DFT results

At the HSE06 level, rhombohedral CrS$_{3}$Sc [R-3] shows a high-frequency dielectric constant of 8.17, a refractive index n of 2.86, a birefringence magnitude of 0.027, a sub-bandgap reflectance of 0.232 and an electronic polarizability of 16.1 Å³ per formula unit. In the lab, Cd2SeS (alloy, P63mc) shows a refractive index of 2.35 (film, transmission). At the HSE06 level, Cd2SeS [I-42d] shows a high-frequency dielectric constant of 5.62, a refractive index n of 2.37, a birefringence magnitude of 0.003, a sub-bandgap reflectance of 0.165 and an electronic polarizability of 15.4 Å³ per formula unit. According to HSE06, Cu2GaAlS4 [I-4] has a high-frequency dielectric constant of 5.89, a refractive index n of 2.43, a birefringence magnitude of 0.009, a sub-bandgap reflectance of 0.173 and an electronic polarizability of 21.9 Å³ per formula unit. According to HSE06, monoclinic B$_{2}$Na$_{2}$O$_{10}$TeY$_{2}$ [P2$_{1}$/c] has a high-frequency dielectric constant of 3.05, a refractive index n of 1.75, a birefringence magnitude of 0.019, a sub-bandgap reflectance of 0.074 and an electronic polarizability of 19.9 Å³ per formula unit. According to r²SCAN+U+rVV10 and HSE06, monoclinic CoNSe [C2/m] has a high-frequency dielectric constant of 5.02, an ionic part of the relative permittivity of 2.21, a refractive index n of 2.24, a birefringence magnitude of 0.668, a sub-bandgap reflectance of 0.147 and an electronic polarizability of 9.01 Å³ per formula unit. At the HSE06 level, hexagonal InLa$_{3}$NiS$_{7}$ [P6$_{3}$] shows a high-frequency dielectric constant of 6.31, a refractive index n of 2.51, a birefringence magnitude of 0.049, a sub-bandgap reflectance of 0.185 and an electronic polarizability of 43.2 Å³ per formula unit. According to HSE06, triclinic Ba$_{4}$O$_{26}$Ti$_{11}$ [P1] has a high-frequency dielectric constant of 4.49, a refractive index n of 2.12, a birefringence magnitude of 0.130, a sub-bandgap reflectance of 0.129 and an electronic polarizability of 68.6 Å³ per formula unit. Measurements on CsHg(NO3)Cl2 (P63/mmc) find a size of the birefringence of 0.145 (at 546 nm). According to r2SCAN, CsHg(NO3)Cl2 [P63/mmc] has a high-frequency dielectric constant of 2.74, a refractive index n of 1.65, a birefringence magnitude of 0.047, a sub-bandgap reflectance of 0.061, an electronic polarizability of 15.3 Å³ per formula unit and an ω$_{LO}$,max of 1383 cm-1. At the PBE0 level, orthorhombic Hf$_{2}$O$_{8}$ScTa [Immm] shows a high-frequency dielectric constant of 4.23, a lowest zone-centre optical mode frequency of 67 cm-1 and a maximum zone-center phonon frequency with LO-TO splitting of 836 cm-1. Measurements on Ca2Nb2O7 (P21) find a refractive index of 1.97 (single crystal, least principal value). According to HSE06, Ca2Nb2O7 [P-1] has a high-frequency dielectric constant of 3.31, a refractive index n of 1.82, a birefringence magnitude of 0.108, a sub-bandgap reflectance of 0.085 and an electronic polarizability of 16.9 Å³ per formula unit. According to HSE06, PuBr3-type Cl$_{3}$Dy has a high-frequency dielectric constant of 3.49, a refractive index n of 1.87, a birefringence magnitude of 0.172, a sub-bandgap reflectance of 0.092 and an electronic polarizability of 10.2 Å³ per formula unit. According to HSE06, rhombohedral Sc$_{2}$(SeO$_{3}$)$_{3}$·3H$_{2}$O [R3c] has a high-frequency dielectric constant of 2.84, a refractive index n of 1.69, a birefringence magnitude of 0.044, a sub-bandgap reflectance of 0.065 and an electronic polarizability of 25.5 Å³ per formula unit. According to PBEsol+U, Sr2Cu3O5 [Immm] (remark: has imaginary modes) has a high-frequency dielectric constant of 9.20, a refractive index n of 3.03, a birefringence magnitude of 1.237, a sub-bandgap reflectance of 0.254, an electronic polarizability of 21.5 Å³ per formula unit and an ω$_{LO}$,max of 576 cm-1. Experimentally, InSe (P63/mmc) has an electronic permittivity of 6.7 (β, in the basal plane, 298 K, Lorentz oscillator reflectance fit). At the HSE06 level, β-InSe shows a high-frequency dielectric constant of 6.85, a refractive index n of 2.62, a birefringence magnitude of 0.128, a sub-bandgap reflectance of 0.200 and an electronic polarizability of 9.33 Å³ per formula unit. At the r2SCAN level, rhombohedral F$_{6}$PbZn [R-3] shows a high-frequency dielectric constant of 2.69, an ionic part of the relative permittivity of 4.59, a refractive index n of 1.64, a birefringence magnitude of 0.031, a sub-bandgap reflectance of 0.059 and an electronic polarizability of 9.51 Å³ per formula unit. At the r2SCAN level, orthorhombic CdS$_{2}$Zn [Pmn2$_{1}$] shows a high-frequency dielectric constant of 5.44, an ionic part of the relative permittivity of 3.45, a refractive index n of 2.33, a birefringence magnitude of 0.030, a sub-bandgap reflectance of 0.160 and an electronic polarizability of 12.7 Å³ per formula unit. At the r²SCAN and r²SCAN+rVV10 level, orthorhombic Ca$_{2}$Se$_{4}$Zr [Pbam] shows a high-frequency dielectric constant of 7.14, an ionic part of the relative permittivity of 47.9, a refractive index n of 2.67, a birefringence magnitude of 0.284, a sub-bandgap reflectance of 0.207 and an electronic polarizability of 28.9 Å³ per formula unit. Experiment gives Al2Be3O18Si6 (P6/mcc) a refractive index of 1.58 (beryl, single crystal, natural gem) and a size of the birefringence of 0.006 (beryl, aquamarine and emerald). At the r2SCAN level, beryl (Al$_{2}$Be$_{3}$O$_{18}$Si$_{6}$) shows a high-frequency dielectric constant of 2.42, an ionic part of the relative permittivity of 2.84, a refractive index n of 1.56, a birefringence magnitude of 0.002, a sub-bandgap reflectance of 0.047 and an electronic polarizability of 26.0 Å³ per formula unit. At the HSE06 level, tetragonal Nb$_{9}$O$_{25}$V [I-4] shows a high-frequency dielectric constant of 4.86, a refractive index n of 2.20, a birefringence magnitude of 0.039, a sub-bandgap reflectance of 0.141 and an electronic polarizability of 63.9 Å³ per formula unit. At the r²SCAN+U and HSE06 level, TlMnF4·H2O [C2/c] shows a high-frequency dielectric constant of 2.68, an ionic part of the relative permittivity of 8.07, a refractive index n of 1.64, a birefringence magnitude of 0.048, a sub-bandgap reflectance of 0.058 and an electronic polarizability of 9.74 Å³ per formula unit. According to HSE06, pyrochlore Hf$_{2}$La$_{2}$O$_{7}$ has a high-frequency dielectric constant of 4.05, a refractive index n of 2.01, a birefringence magnitude of 0.000, a sub-bandgap reflectance of 0.113 and an electronic polarizability of 18.8 Å³ per formula unit. At the HSE06 level, TlBiS2 [R-3m] shows a high-frequency dielectric constant of 12.3, a refractive index n of 3.51, a birefringence magnitude of 0.100, a sub-bandgap reflectance of 0.310 and an electronic polarizability of 20.2 Å³ per formula unit. According to r²SCAN and PBEsol+U, cubic Cu$_{7}$LaO$_{12}$ [Im-3] has a high-frequency dielectric constant of 44.7, an ionic part of the relative permittivity of 6.52, a refractive index n of 6.68, a birefringence magnitude of 0.000, a sub-bandgap reflectance of 0.547 and an electronic polarizability of 43.3 Å³ per formula unit. At the HSE06 level, Mg5CoO6 [C2/m] shows a high-frequency dielectric constant of 3.24, a refractive index n of 1.80, a birefringence magnitude of 0.003, a sub-bandgap reflectance of 0.082 and an electronic polarizability of 11.5 Å³ per formula unit.